Compound; Symmetry; System; Functional; Remark; Result; measured
In0.875Al0.125P0.125Sb0.875/InAs0.25P0.0625Sb0.6875 on InAs0.3125Sb0.6875(001); -; -; HSE06+SOC; a layer has next to no gap; "electron barrier from the first layer into the second -0.344 eV; hole barrier from the first layer into the second 0.050 eV; theoretical first layer's gap 0.299 eV; theoretical second layer's gap 0.005 eV"; -
C4 Rh1 Ti6; No. 63; -; r²SCAN; -; "permittivity at 633 nm (ε1) 5.7; permittivity at 633 nm (ε2) 17"; -
Ca2Ge7O16; P-4b2; -; HSE06; without LO-TO splitting; top optical phonon 891 cm⁻¹; -
MgSnN2; Pna21; Sn on Mg's site, in equilibrium with the phases into which the crystal would decompose; r2SCAN with HSE06 band edges; further charges may be stable; "formation energy with Fermi level at valence band top (charge +2) -2.28 eV; formation energy with Fermi level at valence band top (charge +1) -0.13 eV; formation energy with Fermi level at valence band top (charge 0) 2.11 eV"; -
VP2O7; P21; -; r2SCAN+U; -; "energy above hull 0.0 meV/atom; density 2.97 g/cm³"; -
Cr2 Cs3 O8 Rb1; No. 164; -; HSE06; -; theoretical band gap 4.6 eV; -
Ba1 Ga2 O6 Ti1; No. 1; -; r²SCAN; -; net moment 0.0 μB per atom; -
Al2 Be1 N4 Si1; No. 7; -; r²SCAN; -; "density 3.27 g/cm³; energy above competing phases 20 meV/atom; cohesive energy 5.85 eV/atom"; -
O24 Ti7 Zr5; No. 7; -; r2SCAN shifted to the HSE06 gap; -; "refractive index at long wavelengths 2.27; electronic permittivity 5.13; refractive index at 589 nm 2.33; birefringence at long wavelengths 0.145; birefringence at 589 nm 0.162; Abbe number 27"; -
Sr2MgTeO6; I4/m; -; r2SCAN+U, scaled to measurement; -; energy of Mn²⁺'s emission from r2SCAN+U 1.99 eV; -
monoclinic potassium tetrafluoroargentate(II); -; -; r²SCAN; -; volume 17 Å³ per atom; K2AgF4 (Cmce): volume = 17.95 Å³/atom (200 K, diffraction)
Fe1 Rh1 Sc2; No. 123; -; r²SCAN; -; "states at the Fermi level per eV per atom of its element (Sc 3d) 0.50; states at the Fermi level per eV per atom of its element (Fe 3d) 1.57; states at the Fermi level per eV per atom of its element (Rh 4d) 0.25"; -